Values from experiment

| composition | unit cell volume, experimental |
|---|---|
| Cs3Re2Cl10O (I4/mmm, 32 atoms per cell, diffraction) | 957 Å³, or 29.91 Å³ per atom |
| Ni2MnGa (L21, Fm-3m, 16 atoms per cell, powder, X-ray diffraction) | 198.7 Å³, or 12.42 Å³ per atom |